- K2S (potassium sulfide) [Fm-3m]: PBE0 calculated smallest direct gap 4.340 eV
- rhombohedral NaN3, under biaxial strain of -1.6% in the (0001) plane: PBEsol calculated smallest direct gap 4.362 eV
- Ba3SrO4 [Pm-3m], +2.25% shear strain between [110] and [001]: PBE0@PBE calculated smallest direct gap 4.399 eV
- ZnTe [F-43m]: PBE+D3(BJ) calculated smallest direct gap 1.216 eV; vs observed: band gap = 2.39 eV (2 K)
- Sr2Ge (strontium germanide) [Pnma]: SCAN calculated smallest direct gap 0.579 eV
- GeSe, two-dimensional crystal, in-plane uniaxial ε = +0.8%, ⊥ shortest lattice translation: HSE06@PBE calculated smallest direct gap 3.156 eV
- BInN2 [I-42d]: PBE0 calculated smallest direct gap 3.827 eV
- RbF (rubidium fluoride) [Fm-3m], in the unit cell of CsF: HSE06@PBE calculated smallest direct gap 6.842 eV; vs observed: unstrained RbF (NaCl structure, Fm-3m): band gap = 10.3 eV
- γ-CuBr [F-43m], at 0.5 GPa: GW (G0W0 from PBE) calculated smallest direct gap 1.321 eV; vs observed: CuBr (zinc blende, F-43m) at ambient pressure: band gap = 3.07 eV (0 K, direct)
- KBiHf2O6 (potassium bismuth hafnium oxide) [P4/mmm]: r2SCAN calculated smallest direct gap 3.315 eV
- Pb3Ti2SnO9 (lead titanium tin oxide) [P4mm], under biaxial strain of -0.75% in the (001) plane: HSE06 calculated smallest direct gap 3.615 eV
- In2GaAlO6 (indium gallium aluminum oxide) [P-6m2], +3% [11-20] uniaxial strain: HSE06+D3(BJ)-ATM calculated smallest direct gap 4.022 eV
- KHV2O6 [R3]: GW (G0W0 from PBE) calculated smallest direct gap 3.952 eV
- Ga2AlN3 (gallium aluminum nitride) [P3m1], +1.5% [11-20] uniaxial strain: LDA calculated smallest direct gap 2.422 eV; vs observed: Ga2AlN3 (alloy, P63mc): band gap = 4.09 eV (film, photoluminescence peak)
- Pb2ZrGeN4 [Cm]: HSE06@PBE calculated smallest direct gap 3.058 eV
- stishovite (SiO2) [P42/mnm], at 4 GPa: PBE calculated smallest direct gap 5.474 eV; vs observed: SiO2 (P42/mnm) at ambient pressure: optical gap = 8.75 eV (single crystal, 290 K, optical absorption threshold)